{"compound": "VPd₅Pt₅ intermetallic", "space_group": "P1", "method": "DFT (r2SCAN)", "per-atom electron population of the occupied V(3d) states": 3.6, "mean energy of the filled vanadium 3d states measured from the Fermi level [eV]": -2.24, "per-atom electron population of the occupied Pd(4d) states": 9.2, "mean energy of the filled palladium 4d states measured from the Fermi level [eV]": -2.95, "per-atom electron population of the occupied Pt(5d) states": 8.9, "mean energy of the filled platinum 5d states measured from the Fermi level [eV]": -3.31}
{"compound": "tetragonal ZnSnAs₂(100) on a tetragonal MgSiAs₂(001) substrate", "method": "r²SCAN+rVV10", "remark": "not checked against measurements", "VBO (film relative to the substrate) [eV]": 0.45, "CBO (film relative to the substrate) [eV]": -0.72}
{"compound": "indium aluminum selenide InAlSe₃", "space_group": "Cmc2₁", "system": "(010) plane strained biaxially by +1.5%", "method": "HSE06+D3", "calculated Eg [eV]": 1.9}
{"compound": "rubidium cobalt bromide Rb₃Co₂Br₈", "space_group": "R-3m", "method": "r²SCAN+U+rVV10", "magnetisation μ0M [T]": 0.13, "spin polarisation P(EF) [%]": 94}
{"compound": "bismuth titanium oxide Bi₂TiO₅", "space_group": "Pnma", "system": "(101) surface, top layer O, then Ti and 2 O", "method": "DFT (r2SCAN)", "outward relaxation of surface O atoms relative to the slab center [Å]": -0.09}
{"compound": "sodium lithium neptunium iodide Na₂LiNpI₆", "space_group": "R3", "method": "r²SCAN+rVV10", "nearest-neighbour bond length d(Li–I) [Å]": 2.96, "nearest-neighbour bond length d(Np–I) [Å]": 3.10, "nearest-neighbour bond length d(Na–I) [Å]": 3.11}
{"compound": "trirutile iron tellurate", "method": "r²SCAN+U", "relative change in cell parameter a (%) for a relative volume change of 1%": 0.40, "percent change in lattice parameter c per 1% change in volume": 0.21}
{"compound": "TiO₂(112) (I4₁/amd) on a monoclinic La₂Si₂O₇(011) substrate", "method": "r²SCAN+rVV10 with HSE06 band edges", "VBO (film relative to the substrate) [eV]": -2.09, "CBO (film relative to the substrate) [eV]": -5.44}
{"compound": "Ti₂NbPd intermetallic", "space_group": "P4/mmm", "method": "DFT (r2SCAN)", "B0 [GPa]": 153}
{"compound": "sodium uranium plutonium nitride Na₃U₂PuN₆", "space_group": "C2/m", "method": "DFT (r2SCAN)", "electron effective mass along b [m_0]": 13, "electron effective mass along a direction 20° from the reciprocal axis c* [m_0]": 19, "effective mass of electrons at an angle of 20° to the crystallographic a axis [m_0]": 34}
{"compound": "strontium silver fluoride SrAgF₄", "space_group": "C2/m", "system": "300 K", "method": "DFT (r2SCAN)", "median group velocity of heat-carrying phonons along the direction of highest thermal conductivity [km s⁻¹]": 1.8, "median τ of heat-carrying phonons along the κ_max direction [ps]": 6.8}
{"compound": "(01-12) LuMg₂SbO₆ surface", "space_group": "R3", "method": "DFT (r2SCAN)", "remark": "may be polar", "E_surf [J/m2]": 1.8}
{"compound": "I4/mmm NbGa3(112) on R-3m GeSb2Te4(0001)", "method": "r²SCAN+rVV10", "shortest interatomic distance across the interface [Å]": 2.83}
{"compound": "trirutile-type nickel antimonate", "experiment": "ordered moment = 1.6 μB (for Ni, 1.5 K, neutron powder diffraction)", "method": "DFT (r2SCAN)", "maximum on-site magnetic moment [μ_B]": 1.66, "magnetisation μ0M [T]": 0.00, "magnetic energy difference ΔE = E_other − EFM (lowest-energy other order) [meV per magnetic atom]": -9}
{"compound": "CaLaFeSbO6", "space_group": "P1", "method": "r²SCAN+U", "total magnetic moment per atom [μB per atom]": 0.0}
{"compound": "Na4K2I5Cl", "space_group": "C2/m", "system": "+3.6% shear strain between [010] and [001]", "method": "hybrid DFT (HSE06)", "average nearest-neighbor distance [Å]": 3.144, "shortest K–X distance (X in the first shell) [Å]": 3.088, "d_max from K to its first coordination shell [Å]": 3.488}
{"compound": "BaSrYNbO₆", "space_group": "F-43m", "method": "DFT (r2SCAN)", "D_calc [g cm⁻³]": 5.63}
{"compound": "MoSe₄Br", "space_group": "P-1", "method": "r²SCAN+rVV10", "E_f [eV/atom]": -0.4}
{"compound": "LaScNi₄ intermetallic", "space_group": "F-43m", "method": "DFT (r2SCAN)", "volume [Å^3/atom]": 15}
{"compound": "Sr2PdGe2", "space_group": "C2/m", "method": "DFT (r2SCAN)", "unscreened free-electron (Drude) plasma energy [eV]": 2.71, "smallest principal value of unscreened ħω_p [eV]": 1.16, "first (lowest) plasmon energy [eV]": 12.36, "opaque-surface solar absorptance α_sol [%]": 53, "daylight transmittance of a 10 nm film [%]": 36, "spectral width of the hyperbolic regime [eV]": 0.42}
{"compound": "SiAsS", "space_group": "P-1", "method": "hybrid DFT (HSE06)", "calculated Eg [eV]": 1.9}
{"compound": "gold indium telluride AuInTe₂", "space_group": "Pbcn", "method": "r²SCAN+rVV10", "conduction-band effective mass [m_0]": 0.43}
{"compound": "titanium cobalt iridium germanide TiCoIrGe", "space_group": "I-4m2", "method": "DFT (r2SCAN)", "unscreened free-electron (Drude) plasma energy [eV]": 2.47, "smallest principal value of unscreened ħω_p [eV]": 1.66, "first (lowest) plasmon energy [eV]": 19.75, "opaque-surface solar absorptance α_sol [%]": 44, "daylight transmittance of a 10 nm film [%]": 16, "spectral width of the hyperbolic regime [eV]": 0.00}
{"compound": "Nb₅Au₂ intermetallic", "space_group": "I4/mmm", "method": "DFT (r2SCAN)", "mean atoms-in-molecules (AIM) charge on Nb [e]": 0.31, "mean atoms-in-molecules (AIM) charge on Au [e]": -0.79}